Within r²SCAN, CaRhSi2P (I4mm) is found to have a ρ of 4.54 g/cm³, an energy above the lowest-energy combination of other phases of 145 meV per atom, an atomization energy per atom of 4.81 eV/atom and a DOS at E_F of 0.22 per eV per atom.
Within r²SCAN, Rb2NiSb2 (Cmcm) is found to have a ρ of 4.57 g/cm³, an energy above the lowest-energy combination of other phases of 29 meV per atom and an atomization energy per atom of 2.68 eV/atom.
Within r²SCAN, Ti2Nb3Ga3 (P63/mcm) is found to have a ρ of 7.35 g/cm³, an energy above the lowest-energy combination of other phases of 56 meV per atom, an atomization energy per atom of 5.06 eV/atom and a DOS at E_F of 0.77 per eV per atom.
Within r²SCAN, Zr5Ti3Mo2Cu2 (P4/mmm) is found to have a ρ of 6.97 g/cm³, an atomization energy per atom of 5.18 eV/atom and a DOS at E_F of 1.21 per eV per atom.
Within r²SCAN, A15 Mo3Sn (Pm-3n) is found to have a B_0 of 230 GPa.
Within r²SCAN, SrCa2Rh (Pnma) is found to have a magnetic moment per atom of 0.00 μB/atom.
Within LDA, Ti2CGe MAX phase (P63/mmc) is found to have a V/N of 12.7 Å³ per atom.
LuYF6 (P-3) was studied in r²SCAN, where its E_f equals -4.42 eV/atom.
CdZnSSe (R3m) was studied in PBE, where its calculated minimum direct band gap equals 0.576 eV. When Cd0.5Zn0.5S0.5Se0.5 (wurtzite, P63mc) is measured, the band gap is 2.43 eV (film, 300 K, optical transmission).
Within GLLB-SC, CsRbSnF6 (P3m1) (+2% biaxial strain in the (10-10) plane, other dimensions held) is found to have a hole effective mass (harmonic mean over directions) of 2.772 m_e.
Bi2SnSe4 (R-3m) was studied in r²SCAN+rVV10 (remark: without LO-TO splitting), where its highest-frequency Γ mode without LO–TO splitting equals 179 1/cm.
BeSiF6 (Imm2) was studied in r²SCAN, where its ρ equals 2.77 g/cm³, its energy above the lowest-energy combination of other phases equals 94 meV per atom and its atomization energy per atom equals 5.05 eV/atom.
Within HSE06, CuCl (I41/amd) is found to have a calculated min. direct gap of 3.00 eV. Measurements on CuCl (F-43m) find a band gap of 3.4 eV.
Ti2AlB6 (P6/mmm) was studied in the RPA on formation and cohesion (on PBE's orbitals), where its RPA cohesive energy equals 5.72 eV/atom and its compound formation energy from RPA total energies equals -0.69 eV/atom.
sodium magnesium phosphate (Pca21) was studied in r²SCAN+rVV10, where its magnetic moment per atom equals 0.00 μB/atom.
3C-silicon carbide (+1% uniaxial strain along [110]) was studied in rSCAN, where its hole effective mass (harmonic mean over directions) equals 0.463 m_e. In the lab, unstrained SiC (3C, F-43m) shows a hole mass of 0.45 m_e.
Within PBEsol, 2H-silver (+1% biaxial strain in the (0001) plane) is found to have a frequency of the lowest Γ-point optical mode (negative values denote imaginary frequencies) of 75.62 1/cm, an ab-plane electron-phonon resistivity at 300 K of 2.214 uOhm cm, a c-axis resistivity due to electron-phonon scattering at 300 K of 1.999 uOhm cm, an electron-phonon coupling constant λ of 0.173 and an electronic mean free path ℓ at 300 K of 41.19 nm. As measured, unstrained Ag (Fm-3m) has a resistivity of 1.61 μΩ cm (298 K, high purity), a resistivity of 1.6 μΩ cm (bulk) and an electron–phonon coupling constant of 0.11 (tunnelling).
Ba4PbBiO8 (C2/m) was studied in r²SCAN, where its calculated band gap equals 0.00 eV.
Within rev-vdW-DF2, AlBN2 (Cm) is found to have a shear modulus (VRH average) of 95.46 GPa, a Young's modulus (Voigt–Reuss–Hill average) of 249.4 GPa, a ν_H of 0.307, a longitudinal sound velocity v_l (polycrystalline) of 10.68 km/s and a transverse sound velocity v_t of the polycrystalline aggregate of 5.638 km/s.
FeAu(CO3)2 (P-1) was studied in r²SCANh, where its maximum on-site magnetic moment equals 4.02 μ_B, its μ_0M equals 0.00 T and its energy of the lowest non-ferromagnetic order relative to the ferromagnetic state equals -19 meV per magnetic atom.
CeSmAl2O6 (Pmc21) was studied in PBE, where its B_0 equals 177 GPa.
Dy3CuGeS7 (P63) was studied in HSE06 (remark: 4f levels left out), where its calculated min. direct gap equals 2.85 eV.
Ti2SnB (R-3m) was studied in BEEF-vdW, where its ρ equals 6.08 g/cm³ and its DOS at E_F equals 0.50 per eV per atom.
Within r²SCAN+rVV10, cesium tetrafluoroaurate (Immm) is found to have an elastic shear modulus of 11 GPa and a tensile modulus of 30 GPa.